[PBEsol] SrRh6As4 in P-6m2, compare: mixture: PBEsol equilibrium volume = 15.53 Å3/atom, E_f (PBEsol) = -0.657 eV atom⁻¹ [experiment: volume = 15.66 Å³/atom (diffraction)]
[PBEsol] AlPO₄ in I4/m, no. 87, compare: structure: PBEsol equilibrium volume = 13.03 Å3/atom, E_f (PBEsol) = -2.409 eV atom⁻¹ [experiment: AlPO4 (P3221): volume = 12.88 Å³/atom (298 K, diffraction); AlPO4 (phase not stated): formation enthalpy = -1733.8 kJ/mol, or -2.9949 eV/atom (single crystal, 298 K)]